Simulation summary

## SmTlPb$_{2}$ (No. 123), element: Sm
a learned potential, harmonic, on a structure that the potential relaxed and DFT didn't results
upper-to-lower edge frequency ratio of the lowest phonon band gap (machine-learning potential, 1 if no gap): 1
ZPE (MLIP): 13.0 meV atom⁻¹
vibrational entropy at 298 K by a learned potential: 214.8 J/(mol K)
average vibrational frequency of Sm from a machine-learning potential: 82 1/cm
MLIP-predicted per-axis RMS thermal displacement of Sm atoms at 298 K: 0.111 Å

## AlB2-type TiB2 (P6/mmm)
PET-OMAD-S (machine-learned potential) results
directionally averaged linear coefficient of thermal expansion (CTE) at 300 K: 5.521 ppm/°C
Grüneisen constant γ at 300 K: 1.361
isobaric heat capacity at 300 K: 44.37 J/(mol K)
entropy at 298.15 K: 27.645 J/(mol K)
experiment: linear thermal expansion coefficient = 7.8 10⁻⁶/K, heat capacity = 10.58 cal/(mol K) (298 K), standard entropy = 28.9 J/(mol K) (298 K)

## V$_{5}$P$_{3}$ (No. 193)
PBEsol, quasi-harmonic to first order, at constant pressure, with the electrons' part, if any results
constant-pressure heat capacity at 300 K calculated with PBEsol: 177.6 J/(mol K)

## SrGa$_{2}$ (No. 191)
PET-OMAD-S (machine-learned potential) results
entropy at 298.15 K: 126.15 J/(mol K)

## B2Ir2Pr (No. 70)
PBEsol, quasi-harmonic to first order, at constant pressure results
constant-pressure heat capacity at 300 K calculated with PBEsol: 105.0 J/(mol K)

## NaCuSe (No. 129), temperature: 300
PET-MAD, anharmonic (SCPH), at 300 K, on a structure that the potential relaxed and DFT didn't results
equilibrium volume at 300 K (SCPH, MLIP): 19.17 Å³ per atom
vibrational entropy at 300 K by SCPH in a learned potential: 118.5 J/(mol K)
experiment: volume = 19.11 Å³/atom (diffraction)

## cubic LaOF (No. 216)
PET-MAD, harmonic (on a structure that the potential relaxed and DFT didn't) results
upper-to-lower edge frequency ratio of the lowest phonon band gap (machine-learning potential, 1 if no gap): 1
ZPE (MLIP): 45.4 meV atom⁻¹
vibrational entropy at 298 K by a learned potential: 76.8 J/(mol K)
lattice specific heat C$_{v}$ at 298 K (harmonic phonons, ML potential): 65.7 J/(mol K)

## AgV$_{2}$S$_{4}$ (No. 12), double counting: fixed, kelvin: 600
PBEsol+DMFT at 600 K with a fixed double counting results
spectral weight on magnetic ions normalised to the total at the poorer edge of the DMFT energy gap, assigned 0 if there is no gap or a broad band sets it: 0.0 %
electronic heat capacity coefficient by DMFT: 53.2 mJ/(mol K²)